compound & symmetry & case & functional & remark & result & lab value \\
\hline
MgCd3O4 & P-43m & (210) surface, ending in half a plane of MgCd over O, from the bulk band edges & HSE06 & - & conduction band minimum below the vacuum level 4.4 eV & - \\
Pd5Pt2Zn & Pbam & - & r2SCAN & - & optical reflectivity R at 450 nm 65 %; optical reflectivity R at 550 nm 69 %; optical reflectivity R at 633 nm 72 %; optical reflectivity R at 650 nm 73 % & - \\
BaGeB2Se6 & P1 & at 300 K & r2SCAN & - & lattice thermal conductivity κL 1.9 W m-1 K-1; lattice contribution to thermal conductivity in the isotopically pure limit 2.0 W m-1 K-1; lattice thermal conductivity at a grain size of 100 nm 1.3 W m-1 K-1; lattice thermal diffusivity (D_lat) 1.2 mm²/s; ρc_v 1.55 MJ/(m³ K); heat-capacity-weighted anharmonic linewidth (% of frequency) 1.3 & - \\
yttrium ruthenate pyrochlore & - & - & r2SCAN & the magnetic order is undecided & maximum on-site magnetic moment 1.18 μB; magnetic polarization J 0.00 T & ordered moment = 1.36 μB (for Ru, roughly, by neutron scattering) \\
Zn(0001)/In4Te3(010) stack & - & - & r²SCAN+rVV10 with HSE06 band edges & this method failed a lab check: a barrier's change between two metals on one substrate & Schottky barrier to the conduction band 0.08 eV; Schottky barrier to the valence band 0.38 eV & - \\
Sc3Zr & P-6m2 & - & PBEsol & - & atomic volume 23 Å³/atom & - \\
Ba2Zn2In & C2/m & - & r2SCAN & - & wavelength of the dip in reflectivity 420 nm; reflectance at the dip minimum 49 % & - \\
BaMnGa2Ge & P4/mmm & -1.2% biaxial strain in the (100) plane & PBEsol & - & lowest q = 0 optical phonon frequency ν_opt (minus sign if imaginary) 100.9 cm⁻¹ & - \\
PdS2F & C222_1 & - & SevenNet-0 (machine-learned potential) & without LO-TO splitting & highest optical phonon frequency at Γ 442 cm⁻¹ & - \\
CaGeSiO5 & C2/c & - & r2SCAN & - & E_form -2.7 eV atom⁻¹ & - \\
Nb3BrCl7 & Cm & - & r²SCAN+rVV10 & - & electric field gradient (EFG) Vzz at bromine nuclei 9.69 ×10²¹ V/m²; Br-site field-gradient asymmetry parameter 0.00; size of the Br NMR quadrupolar coupling CQ 72.3 MHz; highest nuclear quadrupole resonance frequency of bromine 36.2 MHz & - \\
CaMg30TiO32 & P4/mmm & - & r²SCAN+U & - & density of states effective mass for electrons 0.26 m_0; effective density of states for electrons at T = 300 K 3.4e+18 cm^-3; energy offset of the next same-spin conduction band 0.43 eV; energy separation to the opposite-spin conduction band minimum 0.04 eV; valence-band density-of-states effective mass 20 m_0; valence-band effective DOS at 300 K 2.3e+21 cm^-3 & - \\
ordered Mg0.5Zn0.5S & Pmc2_1 & interstitial magnesium (Mg_i), in the growth that favours it most & r²SCAN with HSE06 band edges & - & energy of defect formation with the Fermi level at the gap centre 1.48 eV & - \\
PdAl2 & Fm-3m & +2.4% biaxial strain in the (001) plane & PBEsol & - & atomic volume 17 Å³/atom & - \\
InGa3AsBi3 & Amm2 & +1% biaxial strain in the (001) plane & MACE-MPA-0+D3(BJ) (machine-learned potential) & - & lowest q = 0 optical phonon frequency ν_opt (minus sign if imaginary) 32.57 cm⁻¹ & - \\
TiTa4Nb4 & I4/mmm & - & r2SCAN & - & free-carrier plasma frequency 5.21 eV; root mean square (RMS) electron velocity on the Fermi surface 3.72 ×10⁵ m/s; interconnect figure of merit ρλ 7.40 ×10⁻¹⁶ Ω m²; minimum plasma frequency 4.45 eV; largest principal value of ωp 6.46 eV; resistivity–mean free path product along the best axis 4.91 ×10⁻¹⁶ Ω m² & - \\
PdPt7Bi2P2 & I4/mmm & - & r2SCAN & - & optical reflectivity R at 450 nm 57 %; optical reflectivity R at 550 nm 60 %; optical reflectivity R at 633 nm 64 %; optical reflectivity R at 650 nm 65 % & - \\
LaMgSi & I4/mmm & - & r2SCAN & - & elastic shear modulus 42.2 GPa; elastic modulus 102 GPa; negative ratio of transverse to axial strain 0.21; mass density 4.25 g/cm³; bulk modulus under hydrostatic loading 58.1 GPa; A^U 0.35 & - \\
HgZnS2 & Pmn21 & Li on Hg's site, in the growth that favours it most & r²SCAN with HSE06 band edges & - & energy of defect formation with the Fermi level at the gap centre 0.00 eV & - \\
Al3B3N3SbP2 & P31m & - & PBEsol+D3(BJ) & - & calculated minimum direct band gap 0.595 eV & - \\
CuHgPCl & C2/m & - & r²SCAN+rVV10 & - & E_form -0.3 eV atom⁻¹ & - \\
W2MoN5 & Cm & - & r2SCAN & - & E_coh 6.18 eV atom⁻¹; total density of states (TDOS) at EF 0.02 per eV per atom & - \\
YCo5 contact on 3C-SiC(100) & - & - & r²SCAN with HSE06 band edges & this method failed its lab check & Schottky barrier to the conduction band 0.37 eV; Schottky barrier to the valence band 1.85 eV & - \\
cubic perovskite potassium calcium chloride & - & mobile holes (h⁺) & HSE06+SOC & - & thermoelectric power at 300 K and a carrier density of 1e+18 cm⁻³ 730 μV/K; thermoelectric power at 300 K and a carrier density of 1e+19 cm⁻³ 532 μV/K; thermoelectric power at 300 K and a carrier density of 1e+20 cm⁻³ 334 μV/K; thermoelectric power at 300 K and a carrier density of 1e+21 cm⁻³ 144 μV/K & - \\